First-principles data

Compound; Symmetry; Case; experiment; Functional; Remark; Result
Mo2 Ni1 O6; P42/mnm; double counting: following, kelvin: 600; -; PBEsol+DMFT at 600 K, paramagnetic; -; "PM-phase electronic gap within DMFT 0.7 eV; maximum persistent local magnetic moment along one axis in the paramagnetic state (DMFT) 1.8 μB; largest instantaneous local magnetic moment along one axis from DMFT 1.85 μB"
Mn1 O2 Sr1; P2/m; double counting: following, kelvin: 600; -; PBEsol+DMFT at 600 K, paramagnetic; -; "PM-phase electronic gap within DMFT 3.2 eV; maximum persistent local magnetic moment along one axis in the paramagnetic state (DMFT) 4.9 μB; largest instantaneous local magnetic moment along one axis from DMFT 4.87 μB"
Ac2 Ni1 O6 Tc1; P21/c; double counting: following, kelvin: 600; -; PBEsol+DMFT at 600 K, paramagnetic; -; "PM-phase electronic gap within DMFT 1.0 eV; maximum persistent local magnetic moment along one axis in the paramagnetic state (DMFT) 2.6 μB; largest instantaneous local magnetic moment along one axis from DMFT 2.84 μB"
o-lutetium manganite; -; double counting: following, kelvin: 600; LuMnO3 (P63cm): band gap = 1.1 eV (single crystal, onset of optical conductivity); PBEsol+DMFT at 600 K, paramagnetic; -; "PM-phase electronic gap within DMFT 1.2 eV; maximum persistent local magnetic moment along one axis in the paramagnetic state (DMFT) 3.9 μB; largest instantaneous local magnetic moment along one axis from DMFT 3.96 μB"
Cs2 Fe1 Ni1 O4; I-4; double counting: following, kelvin: 600; -; PBEsol+DMFT at 600 K, paramagnetic; -; "PM-phase electronic gap within DMFT 3.1 eV; maximum persistent local magnetic moment along one axis in the paramagnetic state (DMFT) 4.6 μB; largest instantaneous local magnetic moment along one axis from DMFT 4.59 μB"
Cl7 Cr3 Se1; P3m1; double counting: following, kelvin: 600; -; PBEsol+DMFT at 600 K, paramagnetic; -; "PM-phase electronic gap within DMFT 1.8 eV; maximum persistent local magnetic moment along one axis in the paramagnetic state (DMFT) 3.1 μB; largest instantaneous local magnetic moment along one axis from DMFT 3.29 μB"
Bi1 La1 Mn2 O6; Cc; double counting: following, kelvin: 600; -; PBEsol+DMFT at 600 K, paramagnetic; -; "PM-phase electronic gap within DMFT 0.2 eV; maximum persistent local magnetic moment along one axis in the paramagnetic state (DMFT) 3.9 μB; largest instantaneous local magnetic moment along one axis from DMFT 4.01 μB"
Br6 Mn1 Nb1; R-3; double counting: following, kelvin: 600; -; PBEsol+DMFT at 600 K, paramagnetic; -; "PM-phase electronic gap within DMFT 0.0 eV; maximum persistent local magnetic moment along one axis in the paramagnetic state (DMFT) 4.8 μB; largest instantaneous local magnetic moment along one axis from DMFT 4.84 μB"
Ba1 La1 Mn1 Mo1 O6; R3; double counting: following, kelvin: 600; -; PBEsol+DMFT at 600 K, paramagnetic; -; "PM-phase electronic gap within DMFT 0.0 eV; maximum persistent local magnetic moment along one axis in the paramagnetic state (DMFT) 4.8 μB; largest instantaneous local magnetic moment along one axis from DMFT 4.80 μB"
cobalt hydroxide; C2/m; double counting: following, kelvin: 600; -; PBEsol+DMFT at 600 K, paramagnetic; -; "PM-phase electronic gap within DMFT 4.0 eV; maximum persistent local magnetic moment along one axis in the paramagnetic state (DMFT) 2.9 μB; largest instantaneous local magnetic moment along one axis from DMFT 2.90 μB"
sodium manganate; Cmcm; double counting: following, kelvin: 600; -; PBEsol+DMFT at 600 K, paramagnetic; -; "PM-phase electronic gap within DMFT 0.0 eV; maximum persistent local magnetic moment along one axis in the paramagnetic state (DMFT) 0.9 μB; largest instantaneous local magnetic moment along one axis from DMFT 1.91 μB"
FeTi2VO7; P-1; double counting: following, kelvin: 600; -; PBEsol+DMFT at 600 K, paramagnetic; -; PM-phase electronic gap within DMFT 0.6 eV
Cr1 Mg2 O4; Fd-3m; double counting: following, kelvin: 600; -; PBEsol+DMFT at 600 K, paramagnetic; -; "PM-phase electronic gap within DMFT 1.6 eV; maximum persistent local magnetic moment along one axis in the paramagnetic state (DMFT) 1.9 μB; largest instantaneous local magnetic moment along one axis from DMFT 2.24 μB"
Pr2Ti2O3Se2; I4/mmm; double counting: following, kelvin: 600; -; PBEsol+DMFT at 600 K, paramagnetic; "4f levels left out; 4f moments left out"; "PM-phase electronic gap within DMFT 0.0 eV; DMFT quasiparticle mass enhancement m*/m_b 1.9; Sommerfeld coefficient γ per formula unit from DMFT 19.3 mJ/(mol K²); maximum persistent local magnetic moment along one axis in the paramagnetic state (DMFT) 0.7 μB; largest instantaneous local magnetic moment along one axis from DMFT 1.64 μB"